First-principles data

Task: estimate the GGA-PBE result for Tl2Sr2Se3 (space group R-3m).
Answer: calculated E_g 1.5 eV

Task: estimate the HSE06 hybrid DFT result for La2ZrS5 (space group Pbam).
Answer: calculated E_g 0.9 eV

Task: estimate the r2SCAN+D4 result for TaSbO4 (space group C2/c).
Answer: calculated E_g 2.9 eV
Experimentally, TaSbO4 (phase not stated) has a band gap of 3.7 eV (powder).

Task: estimate the LAK result for sodium yttrium sulfide (space group R-3m).
Answer: calculated E_g 3.0 eV
Experimentally, NaYS2 (R-3m) has a band gap of 4.01 eV (doped, band edge in photoluminescence excitation).

Task: estimate the DFT-LDA result for KYTe2 (space group R-3m).
Answer: calculated E_g 1.0 eV

Task: estimate the HSE06 hybrid DFT result for In3AsSe3 (space group R3m).
Answer: calculated E_g 1.3 eV

Q: What does HSE06 hybrid DFT give for MgAl2As2 (space group R-3m)?
A: The calculated E_g is 0.2 eV.

Q: What does HSE06 hybrid DFT give for ScSbO3 (space group R-3)?
A: The calculated E_g is 4.0 eV.

Task: estimate the r2SCAN meta-GGA result for beta-cristobalite SiO2 (space group I-42d) (+2% uniaxial strain along [001], other dimensions held).
Answer: calculated E_g 6.3 eV
Measurements on unstrained SiO2 (phase not stated) find a band gap of 9.0 eV (300 K).

Task: estimate the DD-r2SCANH with spin-orbit coupling result for K2SiSb2 (space group Ibam).
Answer: calculated E_g 1.4 eV

Q: What does HSE06@PBE give for Na2NbNO6 (space group R32) (at 2.5 GPa)?
A: The calculated E_g is 3.4 eV.

Q: What does r2SCAN meta-GGA give for ThPdGa2 (space group Cmcm)?
A: The calculated E_g is 0.0 eV.

Task: estimate the PBE0@PBE result for GeSi2N4 (space group Pm) (under biaxial strain of +1.6% in the (001) plane).
Answer: calculated E_g 5.5 eV

Task: estimate the GGA-PBEsol result for CsRbO2 (space group Pmmn) (periodic 1/1 multilayer).
Answer: calculated E_g 1.8 eV

Q: What does HSE06 hybrid DFT give for SbBr4Cl (space group C2/m)?
A: The calculated E_g is 1.8 eV.

Q: What does r2SCAN meta-GGA give for B2NP (space group P-4m2) (+1% uniaxial strain along [001])?
A: The calculated E_g is 0.7 eV.